Formula	Space group	System	experiment	Method	Remark	Result
orthorhombic Ag₂NiI₄	Fmm2, No. 42	-	-	DFT-HSE06	-	calculated Eg 1.93 eV
hexagonal SrTa₄O₁₁	P6₃22, No. 182	manganese atom occupying a tantalum lattice site (Mn_Ta) (site 2 of 2), sublattice concentration 1/8	-	DFT-PBEsol	-	net spin magnetic moment per cell 2 μB; max. atomic spin moment ms 1.693 μB
Co4Au5	I4/mmm	-	-	DFT-r2SCAN	the magnetic order is undecided	maximum atomic magnetic moment μ_max 2.08 μB; magnetization 0.00 T; abs((N_↑ − N_↓)/(N_↑ + N_↓)) at EF 0.00 %; FM stabilisation energy against the most favourable competing order -1 meV per magnetic atom
monoclinic MgZr₄S₈	C2/m, No. 12	-	-	DFT-r2SCAN	-	shear modulus G 32.1 GPa; Young's modulus 80.1 GPa; Poisson's ratio ν 0.25; ρ 3.76 g/cc; B 49.1 GPa; universal anisotropy 1.3
cubic Os₂HfSi	Fm-3m, No. 225	temperature: 900, bands: hse06, carriers: holes, doping: 19	-	AMSET without the carriers' screening of phonons (r2SCAN's bands fitted to HSE06's, without spin-orbit coupling)	-	Seebeck coefficient calculated with AMSET at 900 K and a hole concentration of 10¹⁹ cm⁻³ 340 μV/K
tetragonal SrCaZr₂O₆	I-42m, No. 121	-	-	DFT-PBEsol	doubtful: two programs disagree under PBEsol	formation energy from the elements -3.38 eV atom⁻¹
LaCuSeS	P21/c	-	-	DFT-r2SCAN	-	rms vibrational amplitude of La in the a direction at 298 K 0.095 Å; La rms displacement from equilibrium along b, ⟨u_b²⟩^(1/2), at 298 K 0.080 Å; rms displacement of La along c at 298 K 0.088 Å; rms vibrational amplitude of Cu in the a direction at 298 K 0.112 Å; Cu rms displacement from equilibrium along b, ⟨u_b²⟩^(1/2), at 298 K 0.138 Å; rms displacement of Cu along c at 298 K 0.124 Å
cubic CuAt	F-43m, No. 216	-	-	PET-MAD-S 1.6 (machine-learned potential)	without LO-TO splitting	highest-frequency Γ mode without LO–TO splitting 119 1/cm
tetragonal HfGa₂	I4₁/amd, No. 141	-	volume 17.36 Å³/atom (diffraction)	DFT-r2SCAN	-	average volume per atom 17.2 A^3/atom
Ag5VO4F2	Amm2	-	-	DFT-r2SCAN	-	electron effective mass along [100] 1.2 m0; electron effective mass me* along the b direction 1.5 m0; electron effective mass along [001] 1.8 m0
HgIn4SnS8	R3m	-	-	DFT-r2SCAN	-	total DOS at the Fermi energy calculated with SOC 0.24 per eV per atom
monoclinic K₂HOBr (010) surface	P2₁/m, No. 11	film thickness 4.2 Å	-	r2SCAN+D3(BJ)-ATM	-	calculated Eg 3.95 eV